Benchmark for monoclinic Gd2O3

Shear modulus. Calculations give 62 GPa with DFT-r2SCAN and 63 GPa with r2SCAN+rVV10. Experiment gives 58.8 GPa (polycrystal, room-temperature moduli extrapolated linearly to zero porosity).

Young's modulus. Calculations give 165 GPa with r2SCAN+rVV10 and 162 GPa with DFT-r2SCAN. In the lab it is 157 GPa (powder, sonic resonance), 150.3 GPa (polycrystal, room-temperature moduli extrapolated linearly to zero porosity) and 150 GPa (monoclinic, polycrystal, 293 K, zero porosity, read from graph).

Heat capacity at 300 K. Calculations give 106 J/(K mol Gd2O3) with DFT-r2SCAN. In the lab it is 106.7 J/(mol K) (heat capacity, monoclinic, 298 K), 106.6 J/(mol K) (heat capacity, monoclinic, 298 K) and 25.5 cal/(mol K) (heat capacity, monoclinic, 298 K).

Bulk modulus. Calculations give 146 GPa with DFT-r2SCAN and 149 GPa with r2SCAN+rVV10. In the lab it is 114 GPa (powder, sonic resonance).

Formation energy. Calculations give -3.701 eV/atom with DFT-r2SCAN, -3.602 eV/atom with MACE-MPA-0 (machine-learned potential), -3.451 eV/atom with SevenNet-l3i5 (machine-learned potential), -3.565 eV/atom with DFT-PBEsol, -3.519 eV/atom with DFT-HSE06, -3.778 eV/atom with r2SCAN+rVV10 and -3.423 eV/atom with DFT-PBE. In the lab it is -1815.6 kJ/mol, or -3.7635 eV/atom (formation enthalpy, monoclinic, 298 K), -1819.6 kJ/mol, or -3.7718 eV/atom (formation enthalpy, monoclinic, 298 K), -1820 kJ/mol, or -3.772 eV/atom (formation enthalpy, powder, 298.15 K, assessed combustion calorimetry) and -1824 kJ/mol, or -3.781 eV/atom (formation enthalpy, powder, 298 K, solution calorimetry).

Thermal expansion at 300 K. Calculations give 8.3 10⁻⁶/K with DFT-r2SCAN. Experiment gives 10.5 10⁻⁶/K (monoclinic, mean).